DFT results

Compound & Space group & Method & Remark & Result & measured \\
\hline
NaBi$_5$Ta$_4$O$_{18}$ & Cm & G0W0 with the Bethe-Salpeter equation (from r2SCAN) & estimated for the indirect exciton, with the direct one at 4.43 eV & computed optical energy gap from BSE on top of G0W0 4.25 eV & - \\
Ca$_3$Ti$_2$O$_7$ & Cmc2$_1$ & G0W0 with the Bethe-Salpeter equation (from r2SCAN) & - & computed optical energy gap from BSE on top of G0W0 3.95 eV; lowest direct exciton energy (G0W0+BSE) 4.01 eV; computed exciton binding energy included in the optical gap 0.51 eV & band gap 3.94 eV (single crystal, 300 K, optical absorption) \\